MgP2H14C4N2O10 (P21, Z = 2, 293 K, diffraction) was studied experimentally, and its unit cell volume equals 584 Å³.
ZnRh2O4 (spinel, Fd-3m, 56 atoms per cell, single crystal, X-ray diffraction) was studied experimentally, and its unit cell volume equals 615 Å³.
NaNb4Tl3P2O17 (Ama2, 108 atoms per cell, 293 K, diffraction) was studied experimentally, and its unit cell volume equals 1550 Å³.
As measured, YbNi5 (CaCu5 type, P6/mmm, Z = 1) is found to have a unit cell volume of 80 Å³.
As measured, Li4SnSe4O13 (P212121, 88 atoms per cell, 173 K, diffraction) is found to have a unit cell volume of 2200 Å³.
As measured, InAs (zincblende, F-43m, 8 atoms per cell, 298 K) is found to have a unit cell volume of 224 Å³.
As measured, FeTi (CsCl type, Pm-3m, Z = 1, about 50 at% Fe) is found to have a unit cell volume of 26 Å³.
CsNp2Se6 (Immm, 18 atoms per cell, single crystal, 100 K, single-crystal XRD) was studied experimentally, and its unit cell volume equals 532 Å³.
LaZnPO (tetragonal, isostructural with LaFePO, P4/nmm, 8 atoms per cell, 300 K, powder XRD) was studied experimentally, and its unit cell volume equals 146 Å³.
As measured, CsSnI3 (α, cubic perovskite, Pm-3m, 5 atoms per cell, high-temperature phase, stable above 426 K) is found to have a unit cell volume of 240 Å³.
As measured, BaFe2Se3 (Pnma, Z = 4, 300 K, diffraction) is found to have a unit cell volume of 605 Å³.
As measured, Sr2Co3S2O3 (orthorhombic Pbam, new structure type, Pbam, 20 atoms per cell, single crystal, 300 K, x-ray diffraction) is found to have a unit cell volume of 293 Å³.